DFT results

r2SCAN+rVV10 run on LaYS3 (space group P21/m) finished: nearest neighbours (Y–S) = 2.62 Å, nearest neighbours (La–S) = 2.85 Å
r²SCAN run on ZrCrMn (space group Pm) finished: energy of formation = -0.03 eV per atom
r²SCAN run on CsCrH3 (space group P63/mmc) finished: field gradient Vzz (Cs) = 7.19 ×10²¹ V/m², field gradient's asymmetry (Cs) = 0.02, quadrupole coupling size (Cs) = 0.596 MHz, highest NQR line (Cs) = 0.128 MHz, field gradient Vzz (Cr) = -5.21 ×10²¹ V/m², field gradient's asymmetry (Cr) = 0.00
r²SCAN run on tysonite LaF3 (space group P-3c1) finished: static permittivity = 14.9 [lab value: static permittivity = 13 (hexagonal)]
HSE12 run on TiCo2Al5 (space group I4/mmm) finished: volume = 13.4 Å³ per atom
r2SCAN+rVV10 run on Tl2Zn3F8 (space group R-3m) finished: energy of formation = -2.37 eV per atom
r²SCAN run on Nb4MoSi3 (space group I4/mcm) finished: bulk modulus = 214 GPa
r2SCAN with HSE06 band edges run on TmAgSe2 (space group P2_12_12_1), V_{Se} defect, site 4a at 0.23 0.58 0.73, in the growth that favours it most (remark: further charges may be stable) finished: formation energy with Fermi level at valence band top (charge +2) = 1.31 eV, formation energy with Fermi level at valence band top (charge 0) = 2.47 eV
r²SCAN run on Cs2WO4 (space group Pnma) finished: energy above hull = 0.0 meV/atom, cohesive energy = 5.33 eV/atom, density = 5.19 g/cm³, formation energy with spin-orbit coupling = -2.370 eV/atom
r2SCAN+rVV10 run on C15H18Cl2O (space group C2) finished: distance to the next valence band = 0.00 eV
r²SCAN run on Rb2NaRhF6 (space group Fm-3m) finished: rms displacement along one axis at 298 K (Rb) = 0.120 Å, rms displacement along one axis at 298 K (Na) = 0.101 Å, rms displacement along one axis at 298 K (Rh) = 0.079 Å, rms displacement along one axis at 298 K (F) = 0.125 Å
r2SCAN + SOC run on Sn2P2O7 (space group C2/c) finished: valence spin splitting = 0.00 meV, valence spin splitting coefficient α = 0.00 eV Å, conduction spin splitting = 0.00 meV, conduction spin splitting coefficient α = 0.00 eV Å
RPA+ on HSE06's orbitals run on SiC, boron hopping between interstitial positions, 3C, 1+ charge state (remark: The lowest form's or the saddle's largest moves, in the smaller cell and then in HSE06, add up to over 0.8 Å, so HSE06's value is less sure; this method missed its lab check) finished: migration barrier (in all three dimensions) = 1.03 eV
r²SCAN run on ZrCuSiAs-type LaZnAsO, Zn 2p core level, reference: zinc, in space group 194 finished: binding energy from the valence band top = 1021.86 eV, binding energy shift = 0.06 eV, initial state part of the shift = -0.62 eV, screening part of the shift = 0.68 eV
r2SCAN+rVV10 run on In5SnSb3Te (space group C2221), temperature: 300 finished: lattice thermal conductivity in its best direction at 300 K by the Boltzmann equation in r2SCAN = 5.59 W/(m K), mean lattice thermal conductivity with one isotope of each element at 300 K by the Boltzmann equation in r2SCAN = 5.09 W/(m K), share of the heat-carrying phonons' scattering that is by four-phonon collisions at 300 K by the Boltzmann equation in r2SCAN = 20.7 %, free path beyond which half of the heat is carried at 300 K by the Boltzmann equation in r2SCAN = 128.3 nm, lattice thermal conductivity along a at 300 K by the Boltzmann equation in r2SCAN = 4.37 W/(m K), lattice thermal conductivity along b at 300 K by the Boltzmann equation in r2SCAN = 5.24 W/(m K)
PBEsol+U run on CaLaYZn (space group I4/mmm) finished: calculated band gap = 0.00 eV
HSE06 + SOC run on C5H5N2NaO4 (space group P-1), mobile electrons (remark: The electrons are so heavy that they may hop rather than move in bands, which the calculation assumes) finished: Seebeck coefficient at 300 K (doping 1e+18 per cm³) = -722 μV/K, Seebeck coefficient at 300 K (doping 1e+19 per cm³) = -524 μV/K, Seebeck coefficient at 300 K (doping 1e+20 per cm³) = -325 μV/K, Seebeck coefficient at 300 K (doping 1e+21 per cm³) = -132 μV/K
HSE06 run on AuInPd (space group F-43m) (remark: doubtful: the cell and its end members may not have kept one structure) finished: energy of mixing from AuIn2 and AuPd2 in the Fm-3m structure = -278.0 meV/atom
r²SCAN run on Ca2IrCuGa (space group Imm2) finished: elastic constant (C44) = 26.7 GPa, elastic constant (C55) = 48.5 GPa, elastic constant (C66) = 25.6 GPa
HSE06 run on ZnGaON (space group Pca21), (100) surface, ending in ZnGaON over ZnGaON, from the bulk band edges finished: surface electron affinity = 3.92 eV
r2SCAN+rVV10 run on Cs8CmO6 (space group P-1) finished: site moments (Cm) = 5.61 μB
r2SCAN with HSE06 band edges run on YWN3 (space group P2_1/m), H_{i} defect finished: transition level above valence band (+1/0) = 2.36 eV, transition level below conduction band (+1/0) = 0.02 eV, transition level above valence band (0/-1) = 2.37 eV, transition level below conduction band (0/-1) = 0.01 eV
LDA run on A15 Nb3Si (space group Pm-3n), -1.2% biaxial strain in the (111) plane finished: volume = 15.7 Å³ per atom [lab value: unstrained Nb3Si (Pm-3m): volume = 18.79 Å³/atom (diffraction)]
HSE06 run on SnGe2O6 (space group C2/c) finished: volume = 13.4 Å³ per atom